composition	unit cell volume (lab-measured) [Å³]
Fe3Pb4ClO8 (P4mm, Z = 1, diffraction)	235.3
MgTm2Se4 (Fd-3m, Z = 8, powder XRD)	1511
Mo6Te8 (trigonal Chevrel phase, R-3, hexagonal axes, Z = 3, hexagonal setting, diffraction)	1048
Nb2SnC (P63/mmc, 8 atoms per cell)	122.4